First-principles data

Calculations on orthorhombic Sc₂IrPdGa₄ (Amm2) with r2SCAN yield an interband imaginary permittivity ε″ at 3 eV of 13 and an interband imaginary permittivity ε″ at 5 eV of 9.1. Calculations on L12-ordered CrPt₃ (+2.25% biaxial strain in (110), no Poisson relaxation) with HSE06 yield a N(E) within ~0.2 eV of EF of 0.648 states/eV per atom, a spin polarisation of the electronic states near the Fermi level of 22.56 %, a largest local spin magnetic moment μ_spin of 3.476 μB, an E_strain of -5.052 meV atom⁻¹ and a mean in-plane stress σ∥ (positive = tensile) of 8.625 GPa. In the lab, unstrained CrPt3 (Pm-3m) shows an ordered moment of 2.88 μB (for Cr, polarized neutron diffraction). Calculations on tetragonal Ba₂Ag₄In₃Ga (P4̄m2) with r2SCAN yield an optical absorption per unit volume of a small spherical particle in water between 400 and 700 nm of 33 μm²/μm³ and an optical absorption per unit volume of a small spherical particle in water between 700 and 1350 nm of 4.4 μm²/μm³. With r2SCAN with HSE06 band edges, we obtain for an Al contact on InAlAs₂(110) (remark: this method failed a lab check: a barrier's change between two contacts on one III–V crystal; this method failed a lab check: a barrier's change between two nitrides or other such compounds on Si or Ge) an Ec − EF at the interface of 0.53 eV and an EF − Ev at the interface of 0.83 eV. With LDA, we obtain for orthorhombic Ag₁₃In₃ (Amm2) (+2% [100] uniaxial strain) a N(E) within ~0.4 eV of EF of 0.292 states/eV per atom. Calculations on triclinic C₂₄H₂₄Cl₆Sb (P1̄) with r2SCAN+rVV10 yield an intensity reflection coefficient at 450 nm of 12 %, an intensity reflection coefficient at 550 nm of 7 %, an intensity reflection coefficient at 633 nm of 16 % and an intensity reflection coefficient at 650 nm of 15 %. Calculations on tetragonal K₂Mg₂SbP (P4mm) (superlattice with 1/1 periodicity) with RS-DDH yield a calculated band gap of 1.93 eV. Calculations on hexagonal Sr₂PdCuAs₂ (P6̄m2) with SCAN yield an enthalpy of formation of -1.01 eV per atom. Calculations on a random alloy of Ta₀.₅Cr₀.₅B₂ (P6/mmm) with r2SCAN yield a V/N of 8.6 Å³ per atom. With r2SCAN with HSE06 band edges, we obtain for cadmium-site lithium (Li_Cd) in tetragonal CdZnGe₂P₄ (I4̄) a (0/-1) thermodynamic transition level above the valence band edge of 0.03 eV and a (0/-1) thermodynamic transition level below the conduction band edge of 1.82 eV. Calculations on the orthorhombic LaPdSn(210) surface (Pnma) with PBEsol yield a surface formation energy of 1.01 J m-2. Calculations on monoclinic Sr₂VCl₆ (P2₁/c) with r2SCAN yield a shear modulus G of 14 GPa and a modulus of elasticity in tension of 37 GPa. Calculations on tetragonal Nb₅Si₃ (I4/mcm) (300 K) with r2SCAN yield a cubic anharmonicity of the forces at classical thermal amplitudes as a percentage of the harmonic term of 11, a four-phonon share of heat-carrying phonon scattering in per cent of 2 and a coherence contribution to lattice thermal conductivity in percent of 1. With r2SCAN, we obtain for tetragonal Pt₃CuZn₄ (I4/mmm) a DOS at the Fermi level of 0.23 per eV per atom. Calculations on NaCl-type YbP with revPBE yield a V/N of 22.8 Å³ per atom. Experimentally, it has a volume of 21.39 Å³/atom (diffraction). With r2SCAN, we obtain for tetragonal KAc₂RuO₅ (P4/mbm) an energy above the convex hull of 17 meV atom⁻¹, a cohesive energy per atom of 5.74 eV per atom, a theoretical density of 7.25 g/cm^3 and a heat of formation with spin-orbit effects included of -2.580 eV per atom.